Compound  Symmetry  Functional  Remark  Volume [Å3/atom]  expt.
CdNaSb3  Cmc21, No. 36  r2SCAN+rVV10  -  31  -
Si2Ti2Y  I4/mmm, No. 139  PBE  -  18  -
cubic aluminum phosphide  -  PBE  -  21  -
BiF6NaTl2  Fm-3m, No. 225  r2SCAN  -  18  -
BKO4Si  P31c, No. 159  r2SCAN  -  12  -
LiIn(CN2)2  Pbcn  r2SCAN  -  12  -
CMo2N2Nb  I4mm, No. 107  SevenNet-l3i5 (machine-learned potential)  doubtful: it relaxed to a cell whose proportions differ from the given one's by over 8%  11  -
As2Cs2Pd  Cmcm, No. 63  r2SCAN+rVV10  -  34  -
Rb3Sb2Br9  P-3m1  r2SCAN+rVV10  -  36  volume = 37.89 Å³/atom (diffraction)
I5SbSr4  Cmmm, No. 65  r2SCAN+rVV10  -  43  -
PtRb2Te2  Immm, No. 71  r2SCAN  -  35  -
AlGaTe4Zn  I-4, No. 82  r2SCAN+rVV10  -  30  -